Calculated properties

Compound & Space group & System & Theory & Remark & Result & experiment \\
\hline
Ba$_2$SrMg$_3$O$_6$ & C2, no. 5 & - & SevenNet-0 (machine-learned potential) & - & incompressibility 77 GPa & - \\
Ba$_2$Ag(BO$_3$)$_2$ & C2/m, no. 12 & at T = 300 K & r2SCAN & - & ω at 50% κ$_{ph}$ accumulation (100 nm grains) 60 cm-1; ω at 90% κ$_{ph}$ accumulation (100 nm grains) 266 cm-1 & - \\
NaBaSrO$_6$I & F$\bar{4}$3m, no. 216 & - & HSE06+BSE & - & lowest direct exciton binding energy 1.143 eV; refractive index n at 589 nm with electron-hole interaction 1.890 & - \\
Zn$_3$BeO$_4$ & I$\bar{4}$2m, no. 121 & at T = 300 K & r2SCAN & - & frequency below which phonons contribute 50% of κ$_L$ 70 cm-1; frequency below which phonons contribute 90% of κ$_L$ 148 cm-1 & - \\
IrRh$_2$Fe$_3$Pt$_2$ & Fmmm, no. 69 & - & r2SCAN & doubtful: it includes the strain energy of another functional's geometry & formation energy per atom -0.20 eV atom⁻¹ & - \\
chalcopyrite copper indium disulfide & I$\bar{4}$2d, no. 122 & - & optPBE-vdW & - & mean atomic volume 22.2 Å³/atom & volume = 21.20 Å³/atom (diffraction) \\
Sc$_3$Fe$_7$B$_2$ & P6$_3$/mmc, no. 194 & u: 6.6, double counting: fixed, bands: pbesol, kelvin: 600 & PBEsol+DMFT at 600 K with U = 6.6 eV and a fixed double counting, paramagnetic & - & paramagnetic DMFT band gap 0.0 eV; effective mass enhancement from dynamical mean-field theory 2.31; Sommerfeld constant per formula unit calculated within DMFT 136.2 mJ/(mol K²); largest dynamically screened local magnetic moment along a single axis in the paramagnetic phase (DMFT) 1.01 Bohr magnetons; largest single-axis instantaneous local moment from dynamical mean-field theory 2.08 Bohr magnetons & - \\
Ru5CuAl6 & Immm & - & r2SCAN & - & crystal density 7.66 g/cc; E$_{hull}$ (compound itself excluded from the hull) -8 meV atom⁻¹; E$_{coh}$ 5.45 eV atom⁻¹; density of states at the Fermi level 0.40 per eV per atom & - \\
Fe$_6$CoAl & P4/mmm, no. 123 & - & r2SCAN & - & largest site-resolved magnetic moment 2.81 Bohr magnetons; volume magnetization μ$_{0M}$ 2.15 T; magnitude of the spin polarisation P at the Fermi energy 22 %; energy by which FM order is favored over the best competing order 202 meV per magnetic atom & - \\
PdCoO$_2$(01$\bar{1}$2) [R$\bar{3}$m]/InGaAs$_2$(100) [P$\bar{4}$m2] [zincblende (110)] interface & - & - & r²SCAN+rVV10 with HSE06 band edges & this method failed a lab check: a barrier's change between two metals on one substrate & E$_c$ − E$_F$ at the interface 0.313 eV; E$_F$ − E$_v$ at the interface 0.246 eV & - \\
Ti4SnS7Se3 & P3m1 & - & rev-vdW-DF2 & - & mean atomic volume 20.5 Å³/atom & - \\
PdAg$_2$F & P$\bar{6}$m2, no. 187 & - & r2SCAN & - & incompressibility 119 GPa & - \\
Eu$_2$AgAuAs$_2$ & P$\bar{6}$m2, no. 187 & +1% uniaxial strain parallel to [1$\bar{1}$00] & PBEsol & - & average strain perpendicular to the loading direction -0.388 % & - \\
InGa2AlAs4 & I-42m & - & r2SCAN & - & formation energy per atom -0.47 eV atom⁻¹ & - \\
Cu$_3$AsSe$_2$S$_2$ & Fmm2, no. 42 & - & r2SCAN & - & Fermi-level DOS projected onto Cu 3d orbitals (per eV per Cu atom) 0.13; Fermi-level DOS projected onto As 4s orbitals (per eV per As atom) 0.072; Fermi-level DOS projected onto As 4p orbitals (per eV per As atom) 0.014; Fermi-level DOS projected onto Se 4p orbitals (per eV per Se atom) 0.19; Fermi-level DOS projected onto S 3p orbitals (per eV per S atom) 0.15 & - \\
barium metaplumbate (001) [Imma] with a germanium dioxide (110) [P4$_2$/mnm] overlayer, coincidence cell 3 & - & - & r²SCAN+rVV10 & - & work of separation W$_{sep}$ 2.16 J m-2; shortest interatomic distance across the interface 1.83 Å; interface dipole 1.76 eV & - \\
Ca$_2$PtIrO$_6$ & C2/m, no. 12 & - & r2SCAN & - & maximum local spin magnetic moment μ$_{spin}$ within a sphere 0.44 Bohr magnetons & - \\
Nb$_4$SiC$_3$ MAX phase & - & - & PBEsol & - & DOS within ~0.4 eV of E$_F$ 0.444 states/eV per atom & - \\
CuAlBr4 & P-42c & O on Br's site & r²SCAN+rVV10 with HSE06 band edges & - & zero-phonon line (ZPL) for electron capture at q = 0 2.35 eV; reorganization energy for electron capture by the q = 0 defect 0.39 eV; mean phonon energy of the q → q − 1 electron-capture transition with q = 0 43 meV; classical barrier for electron capture by multiphonon emission at a center of charge 0 2.49 eV; vertical emission energy for radiative electron capture by the 0 state 1.97 eV; 300 K emission peak width (FWHM) for capture of a CBM electron by the 0 charge state 0.37 eV & - \\
Mg$_6$TlGaN & F$\bar{4}$3m, no. 216 & - & r2SCAN & - & formation energy per atom -0.28 eV atom⁻¹ & - \\
La$_2$Pd$_6$Si$_3$ & P$\bar{6}$2m, no. 189 & - & r2SCAN & - & 3p-projected electron count per Si site in the occupied bands 2.8; mean energy of the filled silicon 3p states measured from the Fermi level -3.21 eV & - \\
Sr$_4$BiAsO & I4mm, no. 107 & - & r²SCAN+SOC & - & intrinsic thermopower at 600 K with a scattering rate proportional to the density of states -556 uV/K; intrinsic thermopower at 900 K with a scattering rate proportional to the density of states -364 uV/K & - \\
YScN$_2$ & P4/mmm, no. 123 & - & HSE06+SOC & - & a-axis Seebeck coefficient α$_a$ (undoped, T = 600 K) -312 uV/K; a-axis Seebeck coefficient α$_a$ (undoped, T = 900 K) -211 uV/K; intrinsic Seebeck coefficient along the c axis at 600 K -294 uV/K; intrinsic Seebeck coefficient along the c axis at 900 K -201 uV/K & - \\
lithium rubidium molybdate (RbLiMoO$_4$) & Cc, no. 9 & - & r2SCAN & - & single-crystal elastic constant C11 42.4 GPa; single-crystal elastic constant C12 11.4 GPa; single-crystal elastic constant C13 11.8 GPa; single-crystal elastic constant C22 38.5 GPa; single-crystal elastic constant C23 21.6 GPa; single-crystal elastic constant C33 45.4 GPa & - \\
PtAuTeO6 & C2/c & - & r2SCAN & - & mean atomic volume 12.8 Å³/atom & - \\
Ba$_2$BiCu$_4$O$_8$ & Cmmm, no. 65 & - & r2SCAN & - & modulus of elasticity in shear 47.2 GPa; Young's modulus E 125 GPa; Poisson's ratio σ 0.32; crystal density 6.94 g/cc; bulk modulus (K) 112 GPa; universal elastic anisotropy index 1.7 & - \\
HfNb2In & Imm2 & - & r2SCAN & - & energy width ΔE of the hyperbolic window 0.00 eV; average interband dielectric loss factor ε″ over the 800–2500 nm band 41 & - \\
ZrNbSn & I4/mmm, no. 139 & - & r2SCAN & - & density of states at the Fermi level 0.50 per eV per atom & - \\
Ba2MnTiO6 & R-3m & at 600 K & r²SCAN+U & - & κ$_{lat}$ 3.0 W m⁻¹ K⁻¹; κ$_{lat}$ without phonon-isotope scattering 3.0 W m⁻¹ K⁻¹; polycrystalline lattice thermal conductivity (100 nm grain size) 2.5 W m⁻¹ K⁻¹; lattice thermal diffusivity α$_L$ 1.0 mm²/s; isochoric heat capacity per unit volume 2.98 MJ/(m³ K); anharmonic phonon line width in % of frequency (heat-capacity-weighted average) 4.5 & - \\
AlB$_3$N$_3$As & R3m, no. 160 & - & HSE06 & - & mean atomic volume 8.9 Å³/atom & - \\
Sc$_2$TaAl$_9$ & P4/mmm, no. 123 & - & r2SCAN & - & CIE 1976 lightness 78; CIELAB a* (+ red, − green) 1; b* 1; CIELAB chroma C* 1 & - \\
V$_3$Mo$_3$B$_4$ & Amm2, no. 38 & - & r2SCAN & - & small-sphere absorption in water over the 400–700 nm range 11 μm²/μm³; small-sphere absorption in water over the 700–1350 nm range 4.0 μm²/μm³ & - \\